First-principles data

1. PtCu$_2$Si (Cmcm): r2SCAN volume 13.0 Å³/atom
2. BaIr2B2 (Fddd): LDA volume 15.6 Å³/atom
3. Mg6CuAg (I4/mmm): PBEsol volume 19.3 Å³/atom
4. LaCu6Al6 (Immm): r2SCAN volume 14.8 Å³/atom
5. H$_4$NCl (P-43m): MS2 volume 9.5 Å³/atom
6. Hg$_2$SO$_4$ (P2/c): vdW-DF-cx volume 16.9 Å³/atom; vs measured: volume = 16.61 Å³/atom (diffraction)
7. Mn$_3$Sr$_4$O$_9$ (P321): r2SCAN+U volume 13.1 Å³/atom
8. Ni$_2$RhSc$_3$ (P4/mmm): r2SCAN volume 15.9 Å³/atom
9. NiLiCs$_2$I$_6$ (P-3m1): r2SCAN+U+rVV10 volume 37.1 Å³/atom
10. SnCa$_2$SrBr$_8$ (P2/m): r2SCAN+rVV10 volume 33.9 Å³/atom
11. full-Heusler ZrCo2Ga (Fm-3m): PBEsol volume 13.3 Å³/atom
12. SrPd3As (P4/nmm): r2SCAN volume 19.6 Å³/atom
13. InPd$_2$ (Pnma): PET-OMat-S (machine-learned potential) volume 17.0 Å³/atom
14. PdRhNi$_3$ (P-1): r2SCAN volume 12.3 Å³/atom
15. GaTiRh$_2$ (C2/m): PBEsol volume 13.9 Å³/atom
16. α-Rh$_2$O$_3$, nonmagnetic calculation: r2SCAN+U volume 10.6 Å³/atom
17. Hg$_4$Mg$_2$Te$_5$Se (Cm): PBEsol volume 32.9 Å³/atom
18. Sn$_3$Pb$_3$Se$_2$Te$_4$ (C2/m): HISS volume 31.7 Å³/atom
19. RhPb$_2$LiO$_6$ (P2$_1$/c): r2SCAN volume 11.7 Å³/atom
20. ordered Si$_{1.5}$Ge$_{0.5}$C (Pmn2$_1$): r2SCAN volume 12.8 Å³/atom
21. wolframite-type WMgO$_4$ (P2/c): r2SCAN volume 10.9 Å³/atom; vs measured: volume = 10.98 Å³/atom (diffraction)
22. AlAuZr (P6$_3$/mmc): PBEsol volume 17.9 Å³/atom
23. Ba2TiO4 (I4/mmm): r2SCAN volume 15.3 Å³/atom; vs measured: Ba2TiO4 (P21/c): volume = 17.65 Å³/atom (diffraction)
24. Zr$_2$CeK$_3$Se$_6$ (C2/m): r2SCAN+rVV10 volume 27.1 Å³/atom